Calculated properties

We ran r²SCAN+rVV10 on a BaCu2S2(001)/SrMg2Bi2(0001) stack and found that its work of separation (WoS) is 1.21 J m-2, its shortest film–substrate distance is 2.46 Å and its dipole-induced potential shift at the interface is 1.35 eV. We ran MS2 on trigonal Te and found that its a-axis length is 4.354 Å and its c lattice constant is 5.961 Å. Experiment gives Te (P3121) a = 4.457, c = 5.927 Å (hexagonal). We ran r²SCAN+U on CuMg30MnO32 (space group P4/mmm) and found that its E_hull is 21 meV atom⁻¹ and its ρ is 3.77 g/cc. When La4Bi2O9 (space group P1) is calculated with r²SCAN, the upper limit of the phonon spectrum is 604 cm⁻¹, the highest longitudinal-optic mode frequency at the Brillouin zone centre is 604 cm⁻¹, the mean phonon frequency is 253 cm⁻¹, the Debye temperature from the first moment of the phonon density of states is 485 K, the largest gap in the phonon spectrum is 22 cm⁻¹ and the vibrational energy at 0 K is 47.0 meV atom⁻¹. We ran r²SCAN on Ba2O4Ti (space group Pnma) and found that its mean atomic volume is 20.2 Å^3/atom. When Ba2O4Ti (P21/c) is measured, the volume is 17.65 Å³/atom (diffraction). We ran r²SCAN on LiO6Sr3Ta (space group R-3c) and found that its average vibrational frequency of the lithium atoms is 247 cm⁻¹, its average vibrational frequency of the strontium atoms is 147 cm⁻¹, its average vibrational frequency of the tantalum atoms is 175 cm⁻¹ and its average vibrational frequency of the oxygen atoms is 375 cm⁻¹. When electrons in Ba2Nb6O15(TeO3)2 (space group C2/m) is calculated with HSE06 with spin–orbit coupling, the peak τ-scaled power factor σS²/τ at 300 K is 23 ×10¹⁰ W/(m K² s), the peak τ-scaled power factor σS²/τ at 600 K is 44 ×10¹⁰ W/(m K² s) and the peak τ-scaled power factor σS²/τ at 900 K is 58 ×10¹⁰ W/(m K² s). We ran r²SCAN on Ge3PbSn2Te6 (space group P1) and found that its mean atomic volume is 31.3 Å^3/atom. When a S atom occupying an As lattice site (S_As) in zinc-blende AsIn is calculated with HSE06 (remark: further charges may be stable), the E(1+/0) - E_VBM is 0.43 eV and the E_CBM - E(1+/0) is 0.00 eV. We ran r²SCAN+rVV10 on a HfIr3(111)/HfS2(0001) stack and found that its shortest film–substrate distance is 2.29 Å and its dipole-induced potential shift at the interface is -0.26 eV. When a (001) slab of Bi3Ca2In2 (space group C2/m) (10.5 Å slab) is calculated with optB88-vdW, the work function is 4.13 eV. We ran r²SCAN on Mo2O8RbTm (space group C2/c) and found that its average electron effective mass is 4.60 m0. We ran r²SCAN on B3InO9Sr3 (space group R-3) and found that its K/G is 1.92, its longitudinal wave velocity is 5.70 km/s, its v_t is 3.16 km/s, its average elastic wave velocity v_m is 3.52 km/s, its Θ_D is 454 K and its minimum lattice thermal conductivity is 1.3 W m⁻¹ K⁻¹. When MnNi2Al3 (space group P4/mmm) is calculated with WC, the magnetic moment per atom is 0.00 Bohr magnetons per atom. We ran MEAM (force field) on L12 Pd3Ti (-1% (001) biaxial strain) and found that its elastic strain energy is 1.297 meV atom⁻¹ and its ⟨σ_∥⟩ (tension positive) is -1.446 GPa. When ScPd2Cu (space group P4/mmm) is calculated with r²SCAN (remark: without LO-TO splitting), the highest-frequency Γ mode without LO–TO splitting is 232 cm⁻¹. We ran r²SCAN with spin–orbit coupling on C22H16N6O10Zn (space group P-1) and found that its spin splitting ΔE_VB is 0.00 meV, its valence-band spin-splitting constant is 0.00 eV Å, its spin splitting of the conduction band is 0.00 meV and its k-linear conduction-band spin-splitting coefficient is 0.00 eV Å. When FeO4V (space group Pnc2) is calculated with r²SCAN+U, the calculated band-gap energy is 1.90 eV. When FeO4V (P-1) is measured, the optical gap is 2.1 eV. When ZrAu (space group P4/nmm) is calculated with r²SCAN, the mean atomic volume is 19.9 Å^3/atom. When Ge3Si (space group Pmmn) is calculated with PBEsol, the calculated largest gap near E_F is 0.234 eV and the calculated highest occupied to lowest unoccupied eigenvalue gap is 0.234 eV. When a Cl atom occupying a Se lattice site (Cl_Se) in AsCd4ISe2 (space group I-42m) (1 of 8 replaced) is calculated with HSE06, the calculated largest gap near E_F is 1.133 eV and the calculated highest occupied to lowest unoccupied eigenvalue gap is 0.000 eV. When Al2CoO4 (space group Fd-3m) (at T = 300 K) is calculated with r²SCAN+U, the cubic anharmonicity of the forces at classical thermal amplitudes as a percentage of the harmonic term is 12, the percent of heat-carrying phonon scattering due to four-phonon processes is 3 and the coherences' conductivity κ_C as a percentage of total lattice thermal conductivity is 3. When RbKZn2BiAs (space group P3m1) is calculated with r²SCAN+rVV10, the imaginary part of the dielectric constant due to interband transitions at 3 eV is 11 and the imaginary part of the dielectric constant due to interband transitions at 5 eV is 4.4. When Ni2CuAgN (space group P4/mmm) is calculated with r²SCAN, the formation energy from the elements is 0.03 eV per atom. When As2Fr2V (space group Ibam) is calculated with r²SCAN+rVV10, the E_hull is 0.0 meV atom⁻¹, the ρ is 5.84 g/cc and the formation energy per atom including spin-orbit coupling is -0.622 eV per atom. We ran r²SCAN, from the optical spectrum on A15 V3Ge (space group Pm-3n) and found that its free-carrier plasma frequency ω_p is 3.53 eV. We ran r²SCAN with HSE06 band edges on a missing Ge atom (v_Ge) in Ag2GeHgS4 (space group I-42m) (in the growth limit that most favours this defect) (remark: further charges may be stable) and found that its defect formation energy ΔH_D,q (q = +4, E_F = E_V) is 1.35 eV, its defect formation energy ΔH_D,q (q = +3, E_F = E_V) is 0.90 eV, its defect formation energy ΔH_D,q (q = +2, E_F = E_V) is 0.52 eV, its defect formation energy ΔH_D,q (q = 0, E_F = E_V) is 2.06 eV, its defect formation energy ΔH_D,q (q = -1, E_F = E_V) is 3.13 eV and its defect formation energy ΔH_D,q (q = -2, E_F = E_V) is 4.37 eV. When AlNiTb (space group P-62m) is calculated with r²SCAN, the EFG tensor eigenvalue V_zz for Al is -0.99 ×10²¹ V/m², the electric field gradient asymmetry η at the aluminum nucleus is 0.49, the magnitude of the Al quadrupole coupling constant is 3.50 MHz and the maximum aluminum nuclear quadrupole resonance (NQR) frequency is 1.01 MHz. We ran r²SCAN+rVV10 on Ag4Sn2Te5 (space group R-3m) and found that its worst-axis ρ_0λ is 71.3 ×10⁻¹⁶ Ω m². When Bi2Rb4Zn (space group R-3m) is calculated with r²SCAN+rVV10 shifted to the HSE06 gap, the calculated excess of the optical onset over the energy gap is 0.63 eV, the optical absorption edge at 10 μm⁻¹ (direct transitions only) is 2.24 eV, the direct-transition absorption coefficient α(589 nm) is 7.3 per μm and the photovoltaic efficiency limit of a 0.5 μm film from direct optical transitions is 17.5 %. When amorphous Zn55Ga28Zr17 oxide is calculated with r²SCAN+rVV10 (remark: a learned potential made the glass; this method failed its lab check; its conductivities tend to be low), the κ_AF at 100 K is 0.474 W m⁻¹ K⁻¹, the κ_AF at 150 K is 0.624 W m⁻¹ K⁻¹, the κ_AF at 200 K is 0.725 W m⁻¹ K⁻¹, the κ_AF at 250 K is 0.795 W m⁻¹ K⁻¹, the κ_AF at 400 K is 0.902 W m⁻¹ K⁻¹ and the κ_AF at 500 K is 0.934 W m⁻¹ K⁻¹. When interstitial H in In3AsSe6 (space group P-1) (in the growth that favours it most) is calculated with r²SCAN+rVV10 with HSE06 band edges, the formation energy with the Fermi level at midgap is 1.04 eV.